cubic NbC: theory against experiment

### Heat capacity at 300 K
| source | value | notes |
|---|---|---|
| DFT-PBEsol | 37.42 J/(K mol NbC) | calculated |
| DFT (LDA) | 37.22 J/(K mol NbC) | calculated |
| DFT-r2SCAN | 38.4 J/(K mol NbC) | calculated |
| PBEsol, quasi-harmonic to first order, at constant pressure | 37.8 J/(K mol NbC) | calculated |
| PET-OMAD-S (machine-learned potential) | 38.5 J/(K mol NbC) | calculated |
| r2SCAN+rVV10, quasi-harmonic to first order, at constant pressure, with the electrons' part, if any | 38.2 J/(K mol NbC) | calculated |
| r2SCAN, quasi-harmonic to first order, at constant pressure | 38.4 J/(K mol NbC) | calculated |
| PET-OMAD, quasi-harmonic to first order, at constant pressure, on a structure that the potential relaxed and DFT didn't, by a learned potential | 38.6 J/(K mol NbC) | calculated |
| DFT-PBE | 38.28 J/(K mol NbC) | calculated |
| r2SCAN, quasi-harmonic to first order, at constant pressure, with the electrons' part, if any | 38.4 J/(K mol NbC) | calculated |
| lab | 36.23 J/(mol K) | heat capacity, single crystal, 298 K |
| lab | 36.8 J/(mol K) | heat capacity, B1 |
| lab | 8.92 cal/(mol K) | heat capacity, 298 K |

### Resistivity at 300 K
| source | value | notes |
|---|---|---|
| DFT-PBEsol | 18 μΩ cm | calculated |
| DFT-r2SCAN | 23.32 μΩ cm | calculated |
| lab | 51.02 μΩ cm | 298 K |
| lab | 19 μΩ cm | - |

### Formation energy
| source | value | notes |
|---|---|---|
| HSEsol | -0.707 eV/atom | calculated |
| DFT (LDA) | -0.636 eV/atom | calculated |
| revPBE | -0.617 eV/atom | calculated |
| DFT-r2SCAN | -0.638 eV/atom | calculated |
| MACE-MPA-0 (machine-learned potential) | -0.552 eV/atom | calculated |
| vdW-DF2 | -0.418 eV/atom | calculated |
| BEEF-vdW, with its ensemble's spread | -0.523 eV/atom | calculated |
| vdW-DF-cx | -0.663 eV/atom | calculated |
| DFT-PBEsol | -0.637 eV/atom | calculated |
| DFT-HSE06 | -0.696 eV/atom | calculated |
| PET-MAD-S 1.6 (machine-learned potential) | -0.683 eV/atom | calculated |
| DFT-PBE | -0.615 eV/atom | calculated |
| PBE0 | -0.664 eV/atom | calculated |
| SevenNet-0 (machine-learned potential) | -0.52 eV/atom | calculated |
| lab | -141 kJ/mol, or -0.731 eV per atom | formation enthalpy |
| lab | -140.6 kJ/mol, or -0.7286 eV/atom | formation enthalpy, fcc, 298 K |
| lab | -33.6 kcal/mol, or -0.729 eV/atom | formation enthalpy, cubic |
| lab | -138.9 kJ/mol, or -0.7198 eV/atom | formation enthalpy, 298 K |

### Lattice constant a
| source | value | notes |
|---|---|---|
| BLYP | 4.539 Å | calculated |
| HSEsol | 4.432 Å | calculated |
| SCAN | 4.474 Å | calculated |
| DFT-PBE | 4.483 Å | calculated |
| PBE0 | 4.452 Å | calculated |
| DFT-PBEsol | 4.448 Å | calculated |
| DFT (LDA) | 4.429 Å | calculated |
| DFT-HSE06 | 4.452 Å | calculated |
| DFT-r2SCAN | 4.482 Å | calculated |
| optB88-vdW | 4.492 Å | calculated |
| AM05 | 4.443 Å | calculated |
| r2SCAN-L | 4.486 Å | calculated |
| rev-vdW-DF2 | 4.474 Å | calculated |
| vdW-DF3-opt2 | 4.47 Å | calculated |
| lab | 4.47 Å | face centered cubic |
| lab | 4.469 Å | face-centred cubic |

### Shear modulus
| source | value | notes |
|---|---|---|
| optB86b-vdW | 210 GPa | calculated |
| DFT (LDA) | 227.1 GPa | calculated |
| RPBE | 199 GPa | calculated |
| vdW-DF2 | 176 GPa | calculated |
| SevenNet-l3i5 (machine-learned potential) | 167 GPa | calculated |
| DFT-PBE | 204.2 GPa | calculated |
| DFT-r2SCAN | 215 GPa | calculated |
| revTPSS | 214 GPa | calculated |
| PBE0 | 236 GPa | calculated |
| DFT-PBEsol | 215 GPa | calculated |
| DFT-HSE06 | 230.1 GPa | calculated |
| WC | 212.6 GPa | calculated |
| PET-OMat-S (machine-learned potential) | 149.9 GPa | calculated |
| r2SCAN+rVV10 | 218 GPa | calculated |
| lab | 182 GPa | - |
| lab | 167 GPa | average shear modulus |
| lab | 198 GPa | room-temperature experiment of Brown et al. 1966 |
| lab | 188 GPa | B1, 300 K |

### Poisson's ratio
| source | value | notes |
|---|---|---|
| BEEF-vdW | 0.222 | calculated |
| DFT-HSE06 | 0.215 | calculated |
| PBE0 | 0.215 | calculated |
| MACE-MPA-0 (machine-learned potential) | 0.276 | calculated |
| OFR2 | 0.225 | calculated |
| r2SCAN+D4 | 0.22 | calculated |
| revPBE | 0.225 | calculated |
| SCAN | 0.22 | calculated |
| r2SCANh | 0.217 | calculated |
| DFT-PBEsol | 0.227 | calculated |
| DFT-PBE | 0.224 | calculated |
| DFT (LDA) | 0.226 | calculated |
| revTPSS | 0.221 | calculated |
| r2SCAN+rVV10 | 0.221 | calculated |
| lab | 0.22 | 298 K |
| lab | 0.21 | fcc |
| lab | 0.229 | - |
| lab | 0.227 | - |

### Density
| source | value | notes |
|---|---|---|
| DFT-r2SCAN | 7.74 g/cm³ | calculated |
| r2SCAN+rVV10 | 7.78 g/cm³ | calculated |
| DFT-PBEsol | 7.918 g/cm³ | calculated |
| DFT (LDA) | 8.018 g/cm³ | calculated |
| DFT-PBE | 7.735 g/cm³ | calculated |
| lab | 7.788 g/cm³ | - |
| lab | 7.82 g/cm³ | face-centred cubic |
| lab | 7.8 g/cm³ | 298 K |

### TO phonon
| source | value | notes |
|---|---|---|
| DFT-PBEsol | 541 cm⁻¹ | calculated |
| BEEF-vdW | 514 cm⁻¹ | calculated |
| PBE0 | 549 cm⁻¹ | calculated |
| SCAN | 520 cm⁻¹ | calculated |
| MS2 | 544 cm⁻¹ | calculated |
| vdW-DF3-opt2 | 532 cm⁻¹ | calculated |
| HSE06+D3 | 580 cm⁻¹ | calculated |
| DFT (LDA) | 551 cm⁻¹ | calculated |
| DFT-PBE | 517 cm⁻¹ | calculated |
| vdW-DF-cx | 539 cm⁻¹ | calculated |
| rev-vdW-DF2 | 529 cm⁻¹ | calculated |
| DFT-r2SCAN | 511 cm⁻¹ | calculated |
| r2SCAN-L | 506 cm⁻¹ | calculated |
| DFT-HSE06 | 547 cm⁻¹ | calculated |
| lab | 17 THz, or 567 cm⁻¹ | zone-centre optical mode, TO and LO not distinguished |

### Thermal expansion at 300 K
| source | value | notes |
|---|---|---|
| r2SCAN+rVV10 | 6.4 10⁻⁶/K | calculated |
| DFT (LDA) | 5.388 10⁻⁶/K | calculated |
| r2SCAN+rVV10, quasi-harmonic to first order | 6.1 10⁻⁶/K | calculated |
| PET-OMAD-S (machine-learned potential) | 8.626 10⁻⁶/K | calculated |
| DFT-r2SCAN | 6.7 10⁻⁶/K | calculated |
| PBEsol, fully quasi-harmonic | 5.9 10⁻⁶/K | calculated |
| DFT-PBEsol | 5.391 10⁻⁶/K | calculated |
| DFT-PBE | 6.321 10⁻⁶/K | calculated |
| PBEsol, quasi-harmonic to first order | 5.7 10⁻⁶/K | calculated |
| PET-OMAD, quasi-harmonic to first order, on a structure that the potential relaxed and DFT didn't, by a learned potential | 8.7 10⁻⁶/K | calculated |
| r2SCAN, fully quasi-harmonic | 6.7 10⁻⁶/K | calculated |
| r2SCAN, quasi-harmonic to first order | 6.7 10⁻⁶/K | calculated |
| lab | 6.6 10⁻⁶/K | fcc (γ) |
| lab | 6.84 10⁻⁶/K | face-centred cubic |